{"formula": "HfCu4Zn", "sg": "F-43m", "xc": "r2SCAN", "remark": "metallic, and in good metals electrons carry most of the heat", "Pugh ratio (K/G)": 2.14, "longitudinal wave speed cL [km/s]": 4.93, "transverse speed of sound [km/s]": 2.64, "vm [km/s]": 2.95, "Debye temperature TD [K]": 370, "minimum lattice thermal conductivity [W/(m·K)]": 1.0}
{"formula": "rhombohedral Zr2PSe2", "sg": "R-3m", "xc": "r²SCAN+D4", "calculated band gap Eg [eV]": 0.00}
{"formula": "Y2AgZn16", "sg": "R3m", "xc": "r2SCAN", "modulus of rigidity (G) [GPa]": 54, "Young's modulus [GPa]": 136}
{"formula": "alpha-gallium oxide hydroxide", "xc": "HSE06", "calculated smallest direct band-gap energy Eg,dir [eV]": 5.56, "experiment": "GaO(OH) (Pnma): band gap = 4.9 eV (nanostructure, UV-vis absorption)"}